PdAuSnSb (P3m1) by PET-MAD-S 1.6 (machine-learned potential) → lowest Γ-point phonon frequency excluding acoustic modes (imaginary reported as negative) 55.12 cm⁻¹
cubic diamond (carbon), +0.8% strain applied along the [001] axis by RPBE → lowest Γ-point phonon frequency excluding acoustic modes (imaginary reported as negative) 1267 cm⁻¹
diplatinum silicide (I4/mmm), under 3 GPa pressure by RPBE → lowest Γ-point phonon frequency excluding acoustic modes (imaginary reported as negative) 130.9 cm⁻¹
intermetallic TaRuAgAl (I-4m2) by PET-OMat-S (machine-learned potential) → lowest Γ-point phonon frequency excluding acoustic modes (imaginary reported as negative) 74.89 cm⁻¹
anti-NiAs-type niobium nitride, biaxial ε∥ = +1%, (0001) plane by PBEsol → lowest Γ-point phonon frequency excluding acoustic modes (imaginary reported as negative) 165.7 cm⁻¹, e-ph resistivity at 300 K (I ∥ ab) 16.18 μΩ cm, 300 K lattice-scattering resistivity along c 13.02 μΩ cm, λ 0.200, electron mean free path λ (300 K) 14.49 nm; vs measured: unstrained NbN (Fm-3m): electron–phonon coupling constant 0.906 (by McMillan's formula); unstrained NbN (cubic, Fm-3m): resistivity 58 μΩ cm; unstrained NbN (phase not stated): resistivity 78 μΩ cm
CuBa2O2Cl (R-3m), +1.5% strain applied along the [0001] axis by AM05 → lowest Γ-point phonon frequency excluding acoustic modes (imaginary reported as negative) 44.12 cm⁻¹
intermetallic YGa2 (P6/mmm) by PBEsol (remark: doubtful) → lowest Γ-point phonon frequency excluding acoustic modes (imaginary reported as negative) 44.21 cm⁻¹
fluorite-type platinum dialuminide (Fm-3m) by LDA → lowest Γ-point phonon frequency excluding acoustic modes (imaginary reported as negative) 241.9 cm⁻¹
gallium arsenide, -0.8% strain applied along the [110] axis by LDA → lowest Γ-point phonon frequency excluding acoustic modes (imaginary reported as negative) 272.4 cm⁻¹
zinc-blende ZnS, -1.5% strain applied along the [001] axis by PBEsol → lowest Γ-point phonon frequency excluding acoustic modes (imaginary reported as negative) 280.3 cm⁻¹, directionally averaged lattice thermal conductivity κL at 300 K 42.17 W/(m K), in-plane (⊥ c) lattice thermal conductivity at 300 K 42.57 W/(m K), phonon thermal conductivity along the c-axis at 300 K 41.36 W/(m K), isotopically pure lattice thermal conductivity κ_pure at 300 K, averaged over x, y and z 48.95 W/(m K); vs measured: ZnS (cubic, F-43m): thermal conductivity 27 W/(m K) (single crystal, undoped); unstrained ZnS (F-43m): thermal conductivity 27 W/(m K) (m-ZnS grade)
B3N2As (I-4m2), -2% strain applied along the [100] axis by PBEsol → lowest Γ-point phonon frequency excluding acoustic modes (imaginary reported as negative) 253.2 cm⁻¹, directionally averaged lattice thermal conductivity κL at 300 K 124.6 W/(m K), in-plane (⊥ c) lattice thermal conductivity at 300 K 154.8 W/(m K), isotopically pure lattice thermal conductivity κ_pure at 300 K, averaged over x, y and z 129.5 W/(m K)
rutile zinc fluoride (P42/mnm), under 3 GPa pressure by PBEsol → lowest Γ-point phonon frequency excluding acoustic modes (imaginary reported as negative) 36.99 cm⁻¹, directionally averaged lattice thermal conductivity κL at 300 K 6.428 W/(m K), in-plane (⊥ c) lattice thermal conductivity at 300 K 5.751 W/(m K), phonon thermal conductivity along the c-axis at 300 K 7.780 W/(m K), isotopically pure lattice thermal conductivity κ_pure at 300 K, averaged over x, y and z 6.482 W/(m K)
GaTlSSe (R3m) by PBEsol → lowest Γ-point phonon frequency excluding acoustic modes (imaginary reported as negative) 45.18 cm⁻¹
TaRhW2 (P4/mmm) by r2SCAN → lowest Γ-point phonon frequency excluding acoustic modes (imaginary reported as negative) 100.3 cm⁻¹
D022 vanadium trialuminide by r2SCAN → lowest Γ-point phonon frequency excluding acoustic modes (imaginary reported as negative) 228.9 cm⁻¹
Zr4S5Se3 (P3m1) by PET-OMat-S+D3(BJ) (machine-learned potential) → lowest Γ-point phonon frequency excluding acoustic modes (imaginary reported as negative) 21.48 cm⁻¹